When wurtzite InP (space group P6₃mc, hexagonal) (-4.5% biaxial strain in the (10-10) plane) is calculated with mBJ, the computed E_g is 1.40 eV. In the lab, InP (P63mc) shows a band gap of 1.42 eV (nanostructure, 300 K, photoluminescence).

When Fe₃Pd₂Pt₂Ni (space group I4mm, tetragonal) (1 + 1 superlattice) is calculated with GGA-PBEsol, the computed E_g is 0.00 eV.

When Co₇CuN₂ (space group P4/mmm, tetragonal) is calculated with HSE06, the computed E_g is 0.00 eV.

We ran HSE12s on NiPtBi₃ (space group P2₁/m, monoclinic) (-1.5% uniaxial strain along [001]) and found that its computed E_g is 0.00 eV.

We ran HSE06 on C₂₆H₃₈N₄NiO₄ (space group P-1, triclinic) and found that its computed E_g is 3.07 eV.

We ran r²SCAN on Ta₅Mo (space group P-1, triclinic) and found that its computed E_g is 0.00 eV.

When TaSe₂ (space group P-1, triclinic) is calculated with HSE06, the computed E_g is 0.00 eV. Experimentally, TaSe2 (2H, P63/mmc) has a band gap of 0 eV (a metal, no gap).

We ran HSE06 on C₃H₉BF₃P (space group P2₁/m, monoclinic) and found that its computed E_g is 7.75 eV.

When TlMnPaO6 (space group P312) is calculated with r²SCAN, the computed E_g is 2.33 eV.

When Pb₈Cd₂TeS₃Se₆ (space group Pm, monoclinic) is calculated with GGA-PBEsol, the computed E_g is 0.32 eV.

When RbTbS₂ (space group R-3m, rhombohedral) is calculated with HSE06 (remark: 4f levels left out), the computed E_g is 3.21 eV.

When TeO3 (space group Pnma) is calculated with GW (G₀W₀@r²SCAN), the computed E_g is 3.31 eV. In the lab, TeO3 (VF3-type rhombohedral (phase I, beta-TeO3), R-3c) shows a band gap of 3.25 eV (powder).

When LaY₂Co₂B₂O₃ (space group I4/mmm, tetragonal) (-0.5% biaxial strain in the (001) plane) is calculated with rMS-RPBEl, the computed E_g is 0.00 eV.

We ran r²SCAN on V₂C (space group P-3m1, trigonal) (on the lattice of Ta2C) and found that its computed E_g is 0.00 eV. When unstrained VC0.5 (alloy, orthorhombic, Pbcn) is measured, the band gap is 0 eV (a metal, no gap).

We ran B3LYP on SiS2-type BeCl₂ (remark: it relaxed far from the starting structure) and found that its computed E_g is 7.94 eV.

We ran HSE12 on CaMg₂Pt₃ (space group P4/mmm, tetragonal) and found that its computed E_g is 0.00 eV.